cubic SnCs₂Br₆ by r2SCANh → calculated minimum direct band gap 2.53 eV
C₁₉H₁₆BrNO (P2₁, No. 4) by HSE06 → calculated minimum direct band gap 2.90 eV, calculated fundamental gap including spin–orbit effects 2.86 eV
C6H12CaO14P2 (P-1) by GW (G0W0 from r2SCAN) → calculated minimum direct band gap 6.83 eV, QP weight at the VBM 0.81, QP renormalization factor Z_CBM 0.83
LuEuSi₄N₇ (P6₃mc, No. 186) by HSE06 → calculated minimum direct band gap 2.70 eV
Sn₃HgCs₂S₈ (P2₁2₁2₁, No. 19), based on the r²SCAN-rVV10 crystal structure by CAM-B3LYP → calculated minimum direct band gap 5.23 eV; vs experiment: band gap = 2.72 eV (orthorhombic)
pyrite-type NiS2 (Pa-3) by HSE06 → calculated minimum direct band gap 2.49 eV
WCs₂BrF₆ (C2/m, No. 12) by HSE06 → calculated minimum direct band gap 2.12 eV
Bi2MnTe4 (R-3m) by r2SCAN+rVV10 → calculated minimum direct band gap 1.02 eV, calculated fundamental gap including spin–orbit effects 0.00 eV; vs experiment: band gap = 0.17 eV (single crystal, 30 K, infrared interband onset)